Simulation summary

Crystal	Space group	measured	Theory	Electrical resistivity at 300 K [μΩ cm]
ZrGa	I41/amd, No. 141	-	DFT (r2SCAN)	32.0
TiPd5Ge	P4/mmm	-	DFT (r2SCAN)	24.0
Zr4NiP	P4/mcc, No. 124	-	DFT (r2SCAN)	90.0
KAu2	Fd-3m, No. 227	-	DFT (r2SCAN)	23.3
RuB2	Pmmn, No. 59	resistivity = 22.5 μΩ cm (orthorhombic layered, puckered boron honeycomb, 315 K, electrical transport)	DFT (r2SCAN)	28.4
SrAu2Al3	P6/mmm	-	DFT (PBEsol)	12.6